- BiAuH<sub>4</sub> (Cmmm, orthorhombic), external pressure of 3 GPa: r²SCAN+D4 density of states within about 0.2 eV of the Fermi level 0.214 states/eV per atom
- rock-salt zirconium nitride (Fm-3m, cubic): LDA density of states within about 0.2 eV of the Fermi level 0.314 states/eV per atom, mean Fermi velocity 10.65 10⁵ m/s
- Ni<sub>2</sub>CaSi<sub>2</sub> (I4/mmm, tetragonal): PBE density of states within about 0.2 eV of the Fermi level 0.598 states/eV per atom
- rock-salt yttrium monosulfide, external pressure of 1 GPa: PBEsol density of states within about 0.2 eV of the Fermi level 0.432 states/eV per atom, mean Fermi velocity 9.112 10⁵ m/s, shear modulus (Hill average) 50.97 GPa, Young's modulus (Hill average) 132.2 GPa, elastic constant C11 274.7 GPa, elastic constant C12 25.36 GPa [observed: YS (Fm-3m): shear modulus = 48.9 GPa (from the elastic constants, on a single crystal); YS (Fm-3m) at ambient pressure: Young's modulus = 125.5 GPa (single crystal, isotropic average of ultrasonic single-crystal elastic constants), C11 = 250 GPa, C12 = 20 GPa]
- L12 scandium trialuminide, +2.4% biaxial strain in (111), no Poisson relaxation: WC density of states within about 0.2 eV of the Fermi level 0.354 states/eV per atom, mean Fermi velocity 6.662 10⁵ m/s
- shandite-type Sn<sub>2</sub>Ni<sub>3</sub>S<sub>2</sub>: RPBE density of states within about 0.2 eV of the Fermi level 0.508 states/eV per atom
- β-tin (I4<sub>1</sub>/amd, tetragonal), external pressure of 1.5 GPa: LDA+SOC density of states within about 0.2 eV of the Fermi level 0.452 states/eV per atom, mean Fermi velocity 12.69 10⁵ m/s
- CrB-type calcium monosilicide, external pressure of 4 GPa: r²SCAN density of states within about 0.2 eV of the Fermi level 0.368 states/eV per atom, Drude plasma energy (mean over directions) 2.789 eV, resistivity times mean free path, ρλ (mean over directions) 29.68 10⁻¹⁶ Ω m²